DFT results

With r²SCAN, we obtain for Lu2ZrH2O4 (I4/mmm) a density of 8.01 g/cm³, an energy above competing phases of 81 meV/atom and a cohesive energy of 6.19 eV/atom.
Calculations on LaCu2Si2 (No. 139) with r²SCAN yield a net moment of 0.00 μB per atom.
Calculations on K2FeO3 (C2/c) with r2SCAN+U yield a density of 3.30 g/cm³ and an energy above competing phases of 13 meV/atom.
With PW91, we obtain for TiCu (No. 129) (on the lattice of TiAu) a theoretical band gap of 0.00 eV.
Calculations on wurtzite InN (P63mc) (+1.5% biaxial strain in the (0001) plane) with PBE+D4 yield a volume of 16.2 Å³ per atom. Experimentally, unstrained InN (P63mc) has a volume of 15.39 Å³/atom (diffraction).
With r2SCAN+U, we obtain for MnCr5O16 (No. 14) (remark: the magnetic order is undecided) a net moment of 0.05 μB per atom.
Calculations on Al2AsP (No. 115) with PET-OMat-S (machine-learned potential) yield an energy of mixing from AlP and AlAs in the F-43m structure of 6.664 meV/atom.
With HSE, we obtain for Pt7Sn3Se12 (No. 156) a net moment of 0.00 μB per atom.
With PBEsol with the coupling to phonons, we obtain for Sc2TiN3 (No. 164) a Sommerfeld coefficient γ of 4.03 mJ/(mol K²).
Calculations on Ba4N2BrF (No. 166) with HSE yield a theoretical band gap of 1.88 eV.
With PET-OMat-S (machine-learned potential), we obtain for PbZnS2 (No. 115) a lowest optical phonon at the zone centre (negative if imaginary) of 57.36 cm⁻¹.
With GGA-PBEsol, we obtain for ZrV2C3 (No. 139) (on the lattice of ZrTa2C3) a mean distance to the nearest neighbour of 2.086 Å and a mean distance from the V site to its 6 nearest neighbours of 2.233 Å.